Calculated properties

formula & space group & case & theory & remark & top zone-centre optical mode [cm^-1] & observed \\
\hline
Sn$_{2}$AsTe & R-3m & - & DFT (PBEsol) & without LO-TO splitting & 136 & - \\
LaTeF & P4/nmm & - & SevenNet-l3i5 (machine-learned potential) & without LO-TO splitting & 243 & - \\
Ca$_{2}$BaSeO$_{6}$ & R-3 & (0001) biaxial strain, ε = -1% & DFT (r2SCAN) & without LO-TO splitting & 703 & - \\
ScCu$_{2}$YO$_{2}$Se$_{2}$ & P4mm & - & DFT (r2SCAN) & without LO-TO splitting & 543 & - \\
BaTeS3 & Pnma & - & r²SCAN+rVV10 & without LO-TO splitting & 371 & - \\
CuBaPS$_{4}$ & I-4 & - & r²SCAN+rVV10 & without LO-TO splitting & 515 & - \\
cesium sodium rhodium chloride Cs$_{2}$NaRhCl$_{6}$ & Fm-3m & - & PET-MAD-S 1.6 (machine-learned potential) & without LO-TO splitting & 303 & - \\
CoGaF5 & C2/c & - & r²SCAN+U & without LO-TO splitting & 645 & - \\
AlInGa2As3Sb & Amm2 & - & DFT (r2SCAN) & without LO-TO splitting & 324 & - \\
niobium chromium aluminum boride Nb$_{3}$CrAl$_{2}$B$_{2}$ & P3m1 & - & PET-OMat-S (machine-learned potential) & without LO-TO splitting & 654 & - \\
caesium silver bismuth bromide (Cs$_{2}$AgBiBr$_{6}$) & Fm-3m & - & DFT (PBEsol) & without LO-TO splitting & 175 & highest zone-centre phonon 175 cm⁻¹ (single crystal, Raman spectroscopy at 532 nm) \\
ScAg$_{2}$BO$_{4}$ & I-4 & applied [100]–[001] shear of +1.2% & DFT (PBEsol) & without LO-TO splitting & 847 & - \\
cesium hexafluoroiodate(V) (CsIF$_{6}$) & R-3 & - & DFT (PBEsol) & without LO-TO splitting & 557 & - \\
chalcopyrite zinc silicon diphosphide & I-42d & at 2.5 GPa & DFT (PBEsol) & without LO-TO splitting & 499 & ZnSiP2 (I-42d) at ambient pressure: highest zone-centre phonon 494 cm⁻¹ (optical phonon spectroscopy) \\
Bi2Te3-type indium sesquitelluride & R-3m & uniaxial strain ε = +4.5% along [11-20] & r²SCAN+D3(BJ) & without LO-TO splitting & 153 & - \\
intermetallic Ca$_{2}$HgPb & Fm-3m & - & hybrid DFT (HSE06) & without LO-TO splitting & 162 & - \\